## Ba₂InZrO₆ (P4/mmm)
HSE06 results
calculated band gap: 0.00 eV

## Pd₂CuSn (P4/mmm)
HSE06 results
calculated band gap: 0.00 eV

## Sc₂VPO₈ (I4̄m2), at p = 1.5 GPa
PBEsol+U results
calculated band gap: 3.07 eV
measured: ScV0.5P0.5O4 (alloy, I41/amd) at ambient pressure: band gap 3.46 eV (295 K, diffuse reflectance)

## BeAl₂B₂₈ (P1)
HSE06 results
calculated band gap: 1.31 eV

## As0.2Sb1.8Te3 (R-3m), random alloy
HSE06 results
calculated band gap: 0.44 eV

## KCuCdS2 (P2/c)
r²SCAN+rVV10 results
calculated band gap: 2.40 eV

## Cs₂CuVCl₆ (P3̄m1)
r²SCAN+U+rVV10 results
calculated band gap: 0.16 eV

## HfNiCuAl (F4̄3m)
HSE06 results
calculated band gap: 0.00 eV

## CO₂ (Pbcn), at p = 6 GPa
r²SCAN+D3(BJ) results
calculated band gap: 7.58 eV

## C₈H₉NO₉Zn (P1̄)
HSE06 results
calculated band gap: 3.68 eV

## CaPS4 (P-1)
HSE06 results
calculated band gap: 3.44 eV

## Sr₂Mn₂O₄Se (Pnma)
r²SCAN results
calculated band gap: 1.53 eV

## RbCuO₂ (P2₁/m)
HSE06 results
remark: doubtful: two programs disagree under PBEsol
calculated band gap: 3.01 eV

## VCl₂F (C2/m)
HSE06 results
calculated band gap: 2.71 eV

## GaBP2 (R3m), +3% biaxial strain in the (0001) plane, other dimensions held
HSE06 results
calculated band gap: 1.50 eV

## CuCr2Se4 (Fd-3m)
r²SCAN results
calculated band gap: 0.00 eV
measured: band gap 0 eV (spinel, metallic, no gap)